Computed values

At the BEEF-vdW level, Al₂Fe₃Si₄ (space group Cmcm) shows a site-resolved spin magnetic moment of Fe of 0.00 μB. At the HSE06 level, FeHoO₃ perovskite (remark: 4f moments left out) shows a site-resolved spin magnetic moment of Fe of 3.98 μB. Experiment gives FeHoO3 (Pnma) an ordered moment of 4.6 μB (for Fe, 43 K). According to vdW-DF-cx, FeV2O4 (space group Fd-3m) has a site-resolved spin magnetic moment of Fe of 3.05 μB and a site-resolved spin magnetic moment of V of 1.46 μB. In experiments on FeV2O4 (Fd-3m), the ordered moment is 0.85 μB (spinel, for V).